Simulation summary

formula	symmetry	method	result	lab value
alpha-chromium	-	vdW-DF3-opt2	local spin moment on Cr 0.71 μ_B	ordered moment = 0.59 μB (bcc, for Cr, antiferromagnetic, bulk)
Cr2(SO4)3 (chromium(III) sulfate)	R-3	PBE+U	local spin moment on Cr 2.46 μ_B	-
CrP4 (chromium tetraphosphide)	C2/c	r²SCAN0	local spin moment on Cr 1.98 μ_B	-
spinel zinc chromite	-	r²SCANh	local spin moment on Cr 2.44 μ_B	-
Cr5B3	I4/mcm	rVV10	local spin moment on Cr 0.00 μ_B	-
CrLiGe2O6	P21/c	BLYP	local spin moment on Cr 2.33 μ_B	ordered moment = 2.33 μB (monoclinic pyroxene, low-temperature, powder, for Cr, neutron diffraction)
Ba3Cr2O8 (barium chromate(V))	R-3m	revPBE+D3	local spin moment on Cr 0.72 μ_B	-
L12 Pt3Cr	-	vdW-DF3-opt2	local spin moment on Cr 2.68 μ_B; local spin moment on Pt 0.03 μ_B	ordered moment = 2.88 μB (for Cr, polarized neutron diffraction), ordered moment = 0.27 μB (Cu3Au (L1_2) type, for Pt, 298 K, antiparallel to Cr moment, neutron diffraction)